Compound; Symmetry; Case; Theory; Remark; Result; experimental value
HfVF6; Fm-3m; -; DFT (PBE); -; "largest atomic moment 2.21 μB; magnetisation 0.00 T; lead of parallel spins over the best other order -7 meV per magnetic atom"; -
PbCdF4; I41/amd; -; r2SCAN meta-GGA; -; volume 15.0 Å³/atom; -
2H-SiC; P6_3mc; -; HSE06@PBE; -; calculated band gap 3.20 eV; band gap = 3.33 eV (2H, indirect)
ZrGe2; Cmcm; He interstitial; r2SCAN meta-GGA; -; "binding energy of one added He atom -2.75 eV; volume that one added He atom takes up 8.2 Å³; change of the cell's net moment with one He atom added 0.00 μB"; -
NdYSnS; I4_1md; -; r²SCAN+rVV10; -; "density 5.89 g/cm³; states at Fermi level 0.22 per eV per atom"; -
Fe3Pd2Zn; P-3m1; -; DFT (PBE); -; formation energy -0.08 eV/atom; -
ThBi2; P4/nmm; -; r²SCAN+rVV10, from the optical spectrum; -; plasma energy of the free electrons 4.61 eV; -
Y6WO12; R-3; -; self-consistent phonons (a learned potential corrected by r²SCAN, on DFT's structure as the potential relaxed it when warm); -; "volume at 300 K by SCPH in a potential corrected to r2SCAN 13.64 Å³ per atom; anharmonicity σ at 300 K by SCPH in a potential corrected to r2SCAN 0.22"; volume = 13.48 Å³/atom (diffraction)
Li2MgSnTe4; I-4; -; r²SCAN+rVV10; -; volume 32.4 Å³/atom; -
TlNiTiTe3; P2_1/m; -; r²SCAN+rVV10; -; formation energy -0.54 eV/atom; -
ThNpCN; P4/nmm; -; r2SCAN meta-GGA; -; formation energy -0.98 eV/atom; -
cotunnite-type MnF2; -; -; a study of an altermagnet's splitting in HSE06 (with r²SCAN+U's k-mesh correction); from a coarse k-mesh; mean altermagnetic splitting in HSE06 0.008 eV; -
Li2HfAs2; P-3m1; -; r2SCAN meta-GGA; -; "density 6.20 g/cm³; cohesive energy 4.04 eV/atom; states at Fermi level 0.04 per eV per atom"; -
KCoTiO4; C2; -; r²SCAN+rVV10; -; "density 3.90 g/cm³; energy above competing phases 18 meV/atom; cohesive energy 5.56 eV/atom"; -
Ga4GeSiS4; R3m; -; r2SCAN meta-GGA; -; magnetic moment 0.00 μB/atom; -
LuAlO3; Pnma; -; r²SCAN+D3; -; "density 8.45 g/cm³; energy above competing phases -6 meV/atom"; density = 8.34 g/cm³ (perovskite, single crystal)
Gd2Be2O5; Cc; -; DFT (PBE); -; "density 7.08 g/cm³; energy above competing phases 74 meV/atom; cohesive energy 6.45 eV/atom"; -
NaFeO2; R3; -; r²SCAN+U; -; "density 2.88 g/cm³; energy above competing phases 75 meV/atom"; NaFeO2 (phase not stated): density = 4.05 g/cm³
KBi2CuS4; Cm; -; r²SCAN+rVV10; -; magnetic moment 0.00 μB/atom; -
OV⁰ in 3C-SiC at (+2, +2, −1)% strain; -; -; ΔSCF r²SCAN with Berry-phase dipoles; -; Stark dipole along z -0.614 D; -
rock-salt ZrN; Fm-3m; -; DFT (PBEsol); -; calculated band gap 0.00 eV; band gap = 0 eV (NaCl type, a metal, no gap)
RbVCl6; F-43m; -; r2SCAN meta-GGA; -; magnetic moment 0.00 μB/atom; -
MgZnO2; P3m1; (11-20) face, t_film = 9.9 Å; HSE06@PBE; -; calculated smallest direct gap 3.755 eV; MgZnO2 (alloy, P63mc): band gap = 4.5 eV (film)
K3BN2; I4/mmm; -; r²SCAN+rVV10; -; "density 2.24 g/cm³; energy above competing phases 54 meV/atom; cohesive energy 3.66 eV/atom"; -
T2-MgAl2C2; -; at p = 2 GPa; PET-OMat-S (machine-learned potential); -; volume 11.4 Å³/atom; MgAl2C2 (P-3m1) at ambient pressure: volume = 11.49 Å³/atom (298 K, diffraction)
SnF4; I4/mmm; -; HSE06 hybrid DFT; -; calculated least direct gap 5.62 eV; -
TaInS2; P-6m2; -; PET-MAD-S 1.6 (machine-learned potential); -; formation energy -1.03 eV/atom; -
PtSiS; Pca21; -; r²SCAN+rVV10; -; calculated band gap 1.49 eV; -
Gd2Ni4GaP3; P4mm; -; r2SCAN meta-GGA; -; "density 8.07 g/cm³; energy above competing phases 44 meV/atom; cohesive energy 4.94 eV/atom; states at Fermi level 0.38 per eV per atom"; -
La3VSb5; P6_3/mcm; -; PBEsol, Reuss's bound at 300 K; -; Reuss bulk modulus at 300 K by PBEsol 61.8 GPa; -
rock salt ScN; Fm-3m; biaxial ε∥ = +0.75%, (001) plane; r2SCAN meta-GGA; -; "energy relative to the unstrained cell 1.825 meV/atom; mean in-plane stress, positive in tension 3.356 GPa"; -
SiS4; I4_1/amd; -; TASK; -; calculated excess of the least direct gap over the band gap in TASK 0.09 eV; -